Na2O (Fm-3m): calculated and measured properties

Volume
- calculated, vdW-DF3-opt2: 14.08 Å³/atom
- calculated, PBE0: 13.9 Å³/atom
- calculated, PET-MAD-S 1.6+D3(BJ) (machine-learned potential): 13.4 Å³/atom
- calculated, rSCAN: 13.89 Å³/atom
- calculated, DFT-PBEsol: 14.09 Å³/atom
- calculated, r²SCAN+D4: 13.77 Å³/atom
- calculated, DFT-PBE: 14.59 Å³/atom
- calculated, revTPSS: 14.32 Å³/atom
- calculated, SevenNet-l3i5+D3(BJ) (machine-learned potential): 13.81 Å³/atom
- calculated, DFT (r2SCAN): 13.85 Å³/atom
- calculated, PET-OMATPES (a learned potential that was trained on r²SCAN), at its own relaxed structure and not DFT's: 13.72 Å³/atom
- calculated, hybrid DFT (HSE06): 13.93 Å³/atom
- calculated, r²SCAN+rVV10: 13.69 Å³/atom
- calculated, DFT (LDA): 13.26 Å³/atom
- lab: 14.25 Å³/atom (diffraction)

Static dielectric constant
- calculated, DFT-PBE: 7.571
- calculated, r²SCAN0: 6
- calculated, r²SCAN+rVV10: 6.3
- calculated, DFT-PBEsol: 7.262
- calculated, r²SCANh: 6.3
- calculated, DFT (r2SCAN): 6.496
- calculated, DFT (LDA): 6.66
- lab: 15 (at 450 MHz)

Entropy at 300 K
- calculated, DFT (LDA): 70.5 J/(K mol Na2O)
- calculated, DFT-PBE: 77.01 J/(K mol Na2O)
- calculated, DFT-PBEsol: 75.09 J/(K mol Na2O)
- calculated, PET-OMAD-S (machine-learned potential): 76.56 J/(K mol Na2O)
- lab: 72.8 J/(mol K) (standard entropy, 298 K)
- lab: 75.06 J/(mol K) (standard entropy, 298.15 K)
- lab: 75.04 J/(mol K) (standard entropy, 298 K)

Formation energy
- calculated, MS2: -1.231 eV/atom
- calculated, BLYP: -1.372 eV/atom
- calculated, rVV10: -1.391 eV/atom
- calculated, PBE0: -1.214 eV/atom
- calculated, DFT (LDA): -1.412 eV/atom
- calculated, DFT-PBEsol: -1.217 eV/atom
- calculated, vdW-DF-cx: -1.253 eV/atom
- calculated, DFT-PBE: -1.198 eV/atom
- calculated, PET-MAD (a learned potential that was trained on r²SCAN), at its own relaxed structure and not DFT's: -1.362 eV/atom
- calculated, the RPA on formation and cohesion (on r²SCAN's orbitals): -1.43 eV/atom
- calculated, revTPSS: -1.201 eV/atom
- calculated, BEEF-vdW: -1.275 eV/atom
- calculated, DFT (r2SCAN): -1.356 eV/atom
- calculated, hybrid DFT (HSE06): -1.199 eV/atom
- lab: -414.22 kJ/mol, or -1.431 eV/atom (formation enthalpy, 298.15 K)
- lab: -99.4 kcal/mol, or -1.44 eV/atom (formation enthalpy, anti-fluorite, 298 K)
- lab: -415.9 kJ/mol, or -1.437 eV/atom (formation enthalpy, 298 K)

Bulk modulus
- calculated, PET-OMAD-S (machine-learned potential): 49.1 GPa
- calculated, DFT (LDA): 57.59 GPa
- calculated, DFT-PBEsol: 48.59 GPa
- calculated, r²SCAN+U: 53 GPa
- calculated, DFT-PBE: 45.33 GPa
- calculated, DFT (r2SCAN): 53 GPa
- lab: 55.6 GPa (synchrotron powder X-ray diffraction in a diamond anvil cell)

Lattice constant a
- calculated, MS2: 5.491 Å
- calculated, DFT-PBE: 5.594 Å
- calculated, DFT (r2SCAN): 5.49 Å
- calculated, revTPSS: 5.56 Å
- calculated, B3LYP: 5.532 Å
- calculated, PBE0: 5.505 Å
- calculated, AM05: 5.564 Å
- calculated, r²SCAN+D4: 5.488 Å
- calculated, optB86b-vdW: 5.541 Å
- calculated, LAK: 5.472 Å
- calculated, DFT-PBEsol: 5.529 Å
- calculated, r²SCAN+rVV10: 5.477 Å
- calculated, DFT (LDA): 5.405 Å
- calculated, hybrid DFT (HSE06): 5.508 Å
- lab: 5.56 Å (fcc, 298 K)
- lab: 5.55 Å (fluorite, X-ray diffraction)
- lab: 5.561 Å (antifluorite)
- lab: 5.555 Å (antifluorite)